Within r²SCAN+rVV10, Ba4Tb2Cd3S10 in Cmc21 is found to have an electron effective mass of 0.52 m0.
Within PET-OMAD-S+D3(BJ) (machine-learned potential), Ca5AsP7 in Cm is found to have an average volume per atom of 21.1 Å3/atom.
LaCuW2O8 in P-1 was studied in DFT (r2SCAN), where its bulk modulus B equals 94 GPa.
Within r²SCAN+rVV10, Sr3Se2S in Immm is found to have a d_NN(Sr–S) of 3.03 Å and a d_NN(Sr–Se) of 3.09 Å.
Within DFT (r2SCAN), ScHf2Pd2 in P4/mbm is found to have a reflectance at a wavelength of 450 nm of 44 %, a reflectance at a wavelength of 550 nm of 60 %, a reflectance at a wavelength of 633 nm of 61 % and a reflectance at a wavelength of 650 nm of 61 %.
Pb(IO3)2 in Pbcn was studied in hybrid DFT (HSE06), where its calculated band-gap energy equals 3.79 eV.
CaPt3Ga6 in P21/m was studied in DFT (r2SCAN), where its Ca-3d N(E_F) per eV per Ca atom equals 0.41, its Pt-5d N(E_F) per eV per Pt atom equals 0.25, its Ga-4s N(E_F) per eV per Ga atom equals 0.049 and its Ga-4p N(E_F) per eV per Ga atom equals 0.37.
Within HSE06 + spin-orbit coupling, the interface of AlAs with GaSb0.125As0.875 on GaAs(110) is found to have a conduction band step from the first layer to the second layer of -0.087 eV, a valence band step from the second layer to the first layer of -0.808 eV, a calculated E_g(first layer) of 1.969 eV and a calculated E_g(second layer) of 1.073 eV.
Fe2Co3Pt3 in Pmmm was studied in DFT (r2SCAN), where its electronic DOS at the Fermi energy equals 0.47 per eV per atom.
Within HSE06 + spin-orbit coupling, electrons in orthorhombic CaZrO3 in Pnma is found to have a thermopower S with 1e+18 carriers/cm³ at 900 K of -723 μV/K, a thermopower S with 1e+19 carriers/cm³ at 900 K of -525 μV/K, a thermopower S with 1e+20 carriers/cm³ at 900 K of -335 μV/K and a thermopower S with 1e+21 carriers/cm³ at 900 K of -175 μV/K.
Within PBEsol+D3(BJ), CdAlSbSe in R3m is found to have a softest optical mode frequency at q = 0 (negative if unstable) of 38.59 cm-1.
Within r²SCAN+U, CaMn(SeO4)2 in R-3 is found to have a T_C of 1.8 K, a T_MF of 2.6 K, a θ_CW of 2.6 K, an energy span of the magnon dispersion of 0.40 meV, a spin-wave stiffness constant D of 1.0 meV Å² and an exchange stiffness A of 0.01 pJ/m.
CsSnSb in P63mc was studied in DFT (PBEsol), where its elastic stiffness coefficient c13 equals 14.12 GPa, its elastic stiffness coefficient c33 equals 37.14 GPa, its elastic stiffness coefficient c44 equals 15.37 GPa, its Poisson's ratio (Hill) equals 0.264, its longitudinal wave speed c_L in a polycrystal equals 2.795 km/s and its transverse wave speed c_T in a polycrystalline solid equals 1.583 km/s.
Within DFT (r2SCAN), Ta4C3N in Pm-3m is found to have a Bader partial charge averaged over Ta sites of 2.00 e, a Bader partial charge averaged over C sites of -2.04 e and a Bader partial charge averaged over N sites of -1.88 e.
Within DFT (PBEsol), AlTiNbO6 in I4 is found to have a magnetization M of 0.00 Bohr magnetons per atom.
P4ON6 in Pc was studied in hybrid DFT (HSE06), where its calculated band-gap energy equals 5.89 eV.
ScHf2Rh5 in Pbam was studied in DFT (r2SCAN), where its ε_2^inter(0.5 eV) equals 64, its ε_2^inter(0.75 eV) equals 38, its ε_2^inter(1 eV) equals 32, its ε_2^inter(1.25 eV) equals 31, its ε_2^inter(1.5 eV) equals 29 and its ε_2^inter(2 eV) equals 23.
Within DFT (r2SCAN), weberite Na2CuInF7 is found to have an energy above hull (E_hull) of 2 meV per atom, a cohesive energy (E_coh) of 3.96 eV atom⁻¹ and a volumetric mass density of 4.17 g cm⁻³.
AgGeSb2 in I-42d was studied in r²SCAN+rVV10, where its volumetric mass density equals 6.02 g cm⁻³, its E_hull (compound itself excluded from the hull) equals 185 meV per atom, its cohesive energy (E_coh) equals 3.02 eV atom⁻¹ and its N(E_F) equals 0.41 per eV per atom.
MgZr6Sb2 in P-62m was studied in DFT (r2SCAN), where its formation energy equals -0.42 eV atom⁻¹.
Within optB88-vdW, huebnerite MnWO4 is found to have an a-axis lattice constant of 4.751 Å, a lattice constant b of 5.760 Å, a length of lattice vector c of 5.011 Å and a ∠(a, c) of 91.01 deg. In the lab, it shows a = 4.83, b = 5.76, c = 4.998 Å (300 K, neutron powder diffraction, on the paper's own axes).
Sc2Zr2Ag in I4/mmm was studied in DFT (r2SCAN), where its number of interstitial electrons per formula unit equals 0.02.
Within DFT (r2SCAN), NiAuO2 in P63/mmc is found to have an avg. spin mag. moment per Ni (own + induced) of 1.03 μ_B.
Within DFT (r2SCAN), Mg2Hg2Se3Te in R3m (-1% biaxial strain in the (11-20) plane) is found to have a softest optical mode frequency at q = 0 (negative if unstable) of 17.91 cm-1.
Within r²SCAN+rVV10, NH4I3 in Pnma is found to have a m_h* along a of 2.6 m0, an effective mass of holes in the b direction of 4.0 m0 and a hole effective mass along the c axis of 4.6 m0.
MgHf2TiN4 in Imma was studied in DFT (r2SCAN), where its bare Drude plasma energy equals 5.20 eV, its smallest principal value of unscreened ħω_p equals 5.00 eV, its lowest plasmon excitation energy equals 14.56 eV, its −ε′/ε″ (633 nm) equals 0.54, its solar absorptance of an opaque sample equals 44 % and its visible transmittance T_vis at a film thickness of 10 nm equals 77 %.
Within GW (G0W0 from r²SCAN), LaScGe2O7 in C2 is found to have a calculated min. direct gap of 6.52 eV, a Z(VBM) of 0.77, a QP renormalization factor Z_CBM of 0.84, a calculated E_gap with SO coupling of 6.52 eV and a calculated lowest direct bandgap including spin-orbit interaction of 6.52 eV.
double perovskite LiBa2ReO6 in Fm-3m was studied in DFT (r2SCAN), where its strongest infrared line wavenumber equals 247 cm-1, its intensity of the strongest infrared line equals 3344 km/mol, its IR intensity summed over all modes equals 8741 km/mol and its highest polar LO phonon frequency equals 719 cm-1.
Hf2Ga in I4/mcm was studied in DFT (r2SCAN), where its Hf-5d N(E_F) per eV per Hf atom equals 0.97, its Ga-4s N(E_F) per eV per Ga atom equals 0.017 and its Ga-4p N(E_F) per eV per Ga atom equals 0.33.
The (10-10) surface plane of InAlO3 in P63/mmc was studied in r²SCAN+rVV10, where its valence band maximum below the vacuum level equals 5.78 eV.
CaAgInSi2 in I-4m2 was studied in DFT (r2SCAN), where its softest optical mode frequency at q = 0 (negative if unstable) equals -46.06 cm-1.
Within DFT (r2SCAN), Rh2CuIn in P4/mmm is found to have a colour parameter L* of 79, an a* value of 0.00, a b* of 1 and a CIELAB chroma of 1.